Simulation summary

Compound; Symmetry; Case; Theory; Remark; Result; experiment
BaYInO4; Pca21; -; HSE06; -; "computed lowest direct bandgap 3.98 eV; computed E_gap with SO coupling 3.94 eV; D_calc 6.17 g/cc; signed distance to the hull of all other phases (positive above) 96 meV atom⁻¹"; -
KCo(HCO2)3; C2/c, no. 15; -; r²SCAN+U shifted to the HSE06 gap; -; "index of refraction at 37° to the a-axis for a wavelength of 589 nm 1.54; refractive index at 589 nm at 42° to the c axis 1.63; refractive index along the b axis at 589 nm 1.66"; -
Al3B4P5As2; Imm2, no. 44; -; PET-OMAD-S+D3(BJ) (machine-learned potential); -; softest optical mode frequency at q = 0 (negative if unstable) 68.89 cm^-1; -
CaAlTeO6; P-31c, no. 163; -; r²SCAN; -; "shear modulus μ 49.7 GPa; elastic modulus 130 GPa; Poisson's ratio 0.31; D_calc 4.36 g/cc; modulus of hydrostatic compression 101 GPa; universal anisotropic index 0.73"; -
RhPdPt6; P4/mmm; -; r²SCAN; -; "shear modulus μ 82.3 GPa; elastic modulus 222 GPa; Poisson's ratio 0.35; D_calc 19 g/cc; modulus of hydrostatic compression 248 GPa; universal anisotropic index 0.63"; -
Zr3Ir4; R-3; -; r²SCAN; -; "real permittivity ε′ at 633 nm 1.2; imaginary part of the dielectric function at 633 nm 23"; -
Dion–Jacobson RbCa2Ta3O10; -; -; r²SCAN + spin-orbit coupling; -; "magnitude of the valence-band spin splitting 0.00 meV; spin-splitting parameter α of the valence band 0.00 eV Å; SOC-induced conduction-band spin splitting 0.00 meV; spin-splitting coefficient α_CB 0.00 eV Å"; -
Co3OF5; Pmn21; -; r²SCAN+U; -; "AFM–PM transition temperature T_N 91 K; magnetic ordering temperature in the mean-field approximation 287 K; Curie–Weiss θ -300 K; spin-wave bandwidth 43 meV; speed of the fastest magnons 8.5 km s⁻¹; slowest magnon speed 4.2 km s⁻¹"; -
NaBaBi; P-62m, no. 189; -; r²SCAN+rVV10; -; conduction-band effective mass 0.13 m0; -
Mg2ZnSeS2; Cmc21, no. 36; -; G₀W₀@r²SCAN; -; computed E_g^QP (G₀W₀) 4.62 eV; -
Al3AsTe3; Cm, no. 8; -; r²SCAN+rVV10 and r²SCAN; signs depend on the cell's orientation; "piezoelectric stress coefficient e11 0.17 C m⁻²; piezoelectric stress coefficient e12 0.09 C m⁻²; piezoelectric stress coefficient e13 -0.02 C m⁻²; piezoelectric stress coefficient e15 0.11 C m⁻²; piezoelectric stress coefficient e24 0.04 C m⁻²; piezoelectric stress coefficient e26 0.04 C m⁻²"; -
CsCl-type FeRh; -; -; r²SCAN; -; volume 13 Å³ per atom; volume 13.41 Å³/atom (diffraction)
PrPtSb; P63mc, no. 186; -; r²SCAN; -; "free-carrier plasma frequency 2.4 eV; square root of the mean-square Fermi velocity 0.45 ×10⁶ m/s; total density of states at E_F (spin up + spin down) 0.26 per eV per atom; electron–phonon coupling constant λ 0.29; λ_tr 0.27; phonon energy at 50% of the integrated transport EPC strength λ_tr 10 meV"; -
Lu4Hf3O12; P-1, no. 2; Hf_{i}; r²SCAN with HSE06 band edges; -; "zero-phonon line (ZPL) for hole capture at q = +3 3.93 eV; relaxation energy for hole capture in charge state +3 0.95 eV; mean energy of the phonons coupled to hole capture by a centre of charge +3 61 meV; lower bound on the HR factor for hole capture at charge +3 15.4; classical activation energy for non-radiative capture of a hole by the defect with charge +3 2.35 eV; photoluminescence peak energy for radiative recombination of a valence-band hole with the defect in charge state +3 2.99 eV"; -
MgPd4PtSb; P4/mmm, no. 123; -; r²SCAN; -; "shear modulus μ 55.0 GPa; elastic modulus 147 GPa; Poisson's ratio 0.34; D_calc 10.8 g/cc; modulus of hydrostatic compression 149 GPa; universal anisotropic index 0.80"; -
C13H9N3O4Se; P-1, no. 2; -; r²SCAN+rVV10 shifted to the HSE06 gap; -; "refractive index n for 589 nm light polarised nearly perpendicular to (010) 1.58; index of refraction at 21° to the a-axis for a wavelength of 589 nm 2.12; refractive index at 589 nm at 14° to the c axis 2.36"; -
LaAuS; Cmce; -; r²SCAN+rVV10; -; "D_calc 8.82 g/cc; signed distance to the hull of all other phases (positive above) 33 meV atom⁻¹; E_coh 5.42 eV atom⁻¹; electronic DOS g(E_F) 0.23 per eV per atom"; -
La4O4S3; Amm2; -; HSE06; -; computed band-gap energy 3.4 eV; -
K2HgSnSe4(100) surface; I-42m, no. 121; -; r²SCAN; -; surface energy per unit area 0.2 J m-2; -
Mo2Se3Te; P-6m2, no. 187; -; HSE06+D3(BJ); -; softest optical mode frequency at q = 0 (negative if unstable) 24.41 cm^-1; -
CdZn3O4; Pmn21, no. 31; In_{Cd}, growth conditions giving the lowest defect formation energy; r²SCAN with HSE06 band edges; further charges may be stable; defect formation energy E^f for a mid-gap Fermi level -0.93 eV; -
Ca2MgSb2; Cmc21, no. 36; -; r²SCAN+rVV10; -; "vibrational free energy at 50 K 26 meV atom⁻¹; vibrational free energy at 100 K 21 meV atom⁻¹; vibrational free energy at 200 K -1 meV atom⁻¹; vibrational free energy at 298 K -35 meV atom⁻¹; vibrational free energy at 600 K -181 meV atom⁻¹; vibrational free energy at 1000 K -436 meV atom⁻¹"; -
Ba3Sc2S6; I4/mmm; electrons; r²SCAN + spin-orbit coupling; -; "absolute Seebeck coefficient S(T = 600 K) at doping level N = 1e+18 cm⁻³ -582 μV K⁻¹; absolute Seebeck coefficient S(T = 600 K) at doping level N = 1e+19 cm⁻³ -384 μV K⁻¹; absolute Seebeck coefficient S(T = 600 K) at doping level N = 1e+20 cm⁻³ -187 μV K⁻¹; absolute Seebeck coefficient S(T = 600 K) at doping level N = 1e+21 cm⁻³ -52 μV K⁻¹"; -
InAuSb2; P-4m2, no. 115; -; HSE06; -; softest optical mode frequency at q = 0 (negative if unstable) 17.98 cm^-1; -
CrPd5Te; P4/mmm, no. 123; I_{Te}, substitution level 1/4; PBEsol+DMFT; not the ground state; "maximum PM-phase persistent d-shell moment 4.532 μB; largest instantaneous d-electron local moment 4.591 μB"; -
Sr3Bi2Te2S4; R-3m, no. 166; T/K = 300; r²SCAN+rVV10; -; "50% quantile of the κ_L-weighted phonon frequency distribution for a 100 nm grain size 48 cm^-1; 90% quantile of the κ_L-weighted phonon frequency distribution for a 100 nm grain size 121 cm^-1"; -
KCuSe; Cmcm, no. 63; -; r²SCAN; -; total (electronic + ionic) dielectric constant 6; -
MgSc5N6; C2/m, no. 12; -; r²SCAN; -; "unscreened Drude ħω_p 2.96 eV; ħω of the lowest plasmon 12.47 eV; solar absorptivity of the opaque material 67 %; fraction of daylight transmitted by a 10-nm-thick film 65 %; hyperbolic window width 0.00 eV; interband ε_2 averaged over 800–2500 nm 10"; -
cubic zinc diselenide (110) with a cubic YAG(110) overlayer; -; -; r²SCAN+rVV10; -; d_min (film–substrate) 1.80 angstrom; -
TlOsHCl6; Cm, no. 8; Os-189 Mossbauer data; r²SCAN+rVV10; -; isomer shift δ at the Os site referred to the iridium-189 source 0.96 mm/s; -
SrLaGaO4; Cmcm, no. 63; -; r²SCAN; -; "D_calc 6.41 g/cc; signed distance to the hull of all other phases (positive above) 7 meV atom⁻¹; E_coh 5.83 eV atom⁻¹"; SrLaGaO4 (K2NiF4 type, I4/mmm): density 6.388 g/cm³
Fr5AgO2Te; P4/mmm, no. 123; -; r²SCAN+rVV10 shifted to the HSE06 gap; -; "long-wavelength refractive index 1.97; electronic dielectric constant 3.88; RI at 589 nm 2.08; optical birefringence (λ → ∞) 0.062; birefringence at 589 nm 0.086; direct optical absorption onset E_onset at 1 μm⁻¹ 2.81 eV"; -